DFT results

[r2SCAN] Na4In3GaO8 (R-3m): band gap Eg neglecting spin-orbit coupling (r2SCAN) = 2.82 eV
[r2SCAN] Cs3K2TcO6 (C2/m, #12): band gap Eg neglecting spin-orbit coupling (r2SCAN) = 1.89 eV
[r2SCAN] CoAuS2 (R-3m, #166): band gap Eg neglecting spin-orbit coupling (r2SCAN) = 0.57 eV
[r2SCAN] SrAg2SeS (I4cm, #108): band gap Eg neglecting spin-orbit coupling (r2SCAN) = 1.29 eV
[r2SCAN] Te3Br (P-1): band gap Eg neglecting spin-orbit coupling (r2SCAN) = 0.85 eV
[r2SCAN] C15H11Cl2NOS (P-1, #2): band gap Eg neglecting spin-orbit coupling (r2SCAN) = 3.59 eV
[r2SCAN] Tl3BiI4Br2 (C2, #5): band gap Eg neglecting spin-orbit coupling (r2SCAN) = 2.33 eV
[r2SCAN] C26H6F10N2 (P-1): band gap Eg neglecting spin-orbit coupling (r2SCAN) = 2.79 eV
[r2SCAN] Rb5AgP2 (P63/mmc, #194): band gap Eg neglecting spin-orbit coupling (r2SCAN) = 0.55 eV
[r2SCAN] BaAs (Immm, #71): band gap Eg neglecting spin-orbit coupling (r2SCAN) = 0.46 eV
[r2SCAN] K3La2ScSe6 (C2/m): band gap Eg neglecting spin-orbit coupling (r2SCAN) = 2.30 eV
[r2SCAN] CsTe2O6 (R-3m, #166): band gap Eg neglecting spin-orbit coupling (r2SCAN) = 0.97 eV [lab value: band gap = 1.36 eV (powder, diffuse reflectance)]
[r2SCAN] Cs2AcScSe4 (P2/m): band gap Eg neglecting spin-orbit coupling (r2SCAN) = 1.98 eV
[r2SCAN] Bi2CuScS5 (Cmc21, #36): band gap Eg neglecting spin-orbit coupling (r2SCAN) = 1.07 eV
[r2SCAN] Na2CeCu2Se4 (C2/m, #12): band gap Eg neglecting spin-orbit coupling (r2SCAN) = 0.23 eV